[r2SCAN+rVV10] LuOBr (lutetium oxybromide) (P4/nmm): calculated VBM–CBM gap = 4.72 eV
[r²SCAN] Nb6AuPb (Pm-3): net magnetization = 0.00 μB per atom
[r2SCAN+U+rVV10] FeBr3 (R-3): maximum spin polarization of the current over all directions = 0.0 %, maximum altermagnetic spin splitting = 0.00 eV, average altermagnetic (AM) splitting of opposite-spin bands = 0.000 eV
[r²SCAN] IrOF (Pmn21): density ρ = 10.93 g/cm^3, decomposition energy ΔEd (compound minus competing phases) = 230 meV atom⁻¹, cohesive energy (E_coh) = 4.54 eV atom⁻¹
[HSE] rock-salt BaS (Fm-3m), -0.8% biaxial strain in the (110) plane: calculated VBM–CBM gap = 3.07 eV; vs measured: unstrained BaS (Fm-3m): band gap 3.81 eV (an indirect gap, at an unstated temperature)
[r²SCAN] AlB2-type hafnium diboride (P6/mmm): DOS near EF (about ±0.2 eV) = 0.096 states/eV per atom, isotropically averaged Drude plasma energy = 4.777 eV, basal-plane Drude plasma energy ħω_p = 4.845 eV, intraband plasma frequency ωp (E ∥ c) = 4.637 eV, orientationally averaged ρλ figure of merit = 22.16 10⁻¹⁶ Ω m², ρ0λ within the basal plane = 21.50 10⁻¹⁶ Ω m²
[GGA-PBE] SrRu2Si2 (I4/mmm): density ρ = 6.22 g/cm^3, decomposition energy ΔEd (compound minus competing phases) = -155 meV atom⁻¹, cohesive energy (E_coh) = 5.51 eV atom⁻¹, density of states at the Fermi level = 0.39 per eV per atom
[GGA-PBE] NbV2B6 (R-3m): average volume per atom = 8.4 A^3/atom
[GGA-PBE] BaBOF3 (Cc): density ρ = 4.43 g/cm^3, decomposition energy ΔEd (compound minus competing phases) = -16 meV atom⁻¹, cohesive energy (E_coh) = 5.75 eV atom⁻¹
[GGA-PBEsol] SrClF (strontium fluorochloride) (F-43m) (remark: doubtful: the cell and its end members may not have kept one structure): mixing energy relative to SrF2 and SrCl2 in the Fm-3m structure = 194.2 meV atom⁻¹
[GGA-PBEsol] LiCuO2 (R-3m): net magnetization = 0.00 μB per atom
[r2SCAN+rVV10] Sr4Bi2O (I4/mmm): formation energy from the elements = -1.74 eV atom⁻¹
[GGA-PBEsol] D022 NbPd3 (I4/mmm), +2.4% shear, axes [001] and [110]: electron-phonon coupling strength λ = 0.234, electron mean free path λ (300 K) = 12.04 nm
[r2SCAN+U] CuFeVO5 (C2/c): maximum on-site magnetic moment = 3.97 μB, magnetization = 0.00 T, energy of the lowest non-ferromagnetic order relative to the ferromagnetic state = -71.2 meV per magnetic atom
[phonons alone in r2SCAN, at 300 K] NaRe3O9 (P-3m1): electron mean free path λ at 300 K (r2SCAN) = 20.6 nm
[r²SCAN] CsAgO (I4/mmm): density ρ = 5.23 g/cm^3, cohesive energy (E_coh) = 3.00 eV atom⁻¹; vs measured: CsAgO (KAgO type, I-4): density 5.26 g/cm³ (X-ray density)